Calculated properties

Calculations on ordered Mg$_{0.6}$Hg$_{0.4}$S (I-4m2) with GGA-PBEsol yield an average volume per atom of 23.7 Å3/atom.
Calculations on CuAuTa$_{2}$Se$_{5}$ (P2$_{1}$/m) with r²SCAN+rVV10 yield an average volume per atom of 21.6 Å3/atom.
Calculations on Sr$_{2}$BeZrS$_{5}$ (Cmc2$_{1}$) with r²SCAN yield an average volume per atom of 22.2 Å3/atom.
Calculations on AmMoO4 (C2/c) with r²SCAN+U yield an average volume per atom of 12.9 Å3/atom.
With GGA-PBEsol, we obtain for InAl$_{5}$As$_{3}$P$_{3}$ (P3m1) (-1.5% uniaxial strain along [11-20]) an average volume per atom of 22.3 Å3/atom.
With r²SCAN, we obtain for SrMgCuZn$_{2}$ (Imm2) an average volume per atom of 20.9 Å3/atom.
Calculations on CsYMo$_{2}$O$_{8}$ (P2/c) with r²SCAN yield an average volume per atom of 16.2 Å3/atom.
Calculations on BaLa5Ir3 (P21/m) with r²SCAN yield an average volume per atom of 33.6 Å3/atom.
With r²SCAN, we obtain for Mg$_{2}$Pt$_{3}$O$_{8}$ (R-3m) an average volume per atom of 11.7 Å3/atom.
With r²SCAN+rVV10, we obtain for Cs$_{2}$TlAlF$_{6}$ (Fm-3m) an average volume per atom of 18.0 Å3/atom.
Calculations on Sc2TeSe2 (Immm) with HSE06+D3 yield an average volume per atom of 25.2 Å3/atom.
Calculations on W$_{2}$MoReSe$_{8}$ (Imm2) with r²SCAN+D3(BJ) yield an average volume per atom of 20.5 Å3/atom.
Calculations on 4H-SiC (P63mc) (-3.6% biaxial strain in the (0001) plane) with GGA-PBEsol yield an average volume per atom of 9.7 Å3/atom. In the lab, unstrained SiC (R3m) shows a volume of 10.33 Å³/atom (diffraction).
Calculations on RuCu$_{3}$Ga$_{5}$ (I-4m2) (at 10 GPa) with CHGNet 0.3.0 (machine-learned potential) (remark: doubtful: it relaxed to a cell whose proportions differ from the given one's by over 8%) yield an average volume per atom of 14.9 Å3/atom.
Calculations on Ca$_{2}$Ag$_{3}$Au (Cm) with r²SCAN yield an average volume per atom of 22.8 Å3/atom.
With r²SCAN+rVV10, we obtain for Bi$_{6}$TeO$_{12}$ (R-3) an average volume per atom of 15.3 Å3/atom.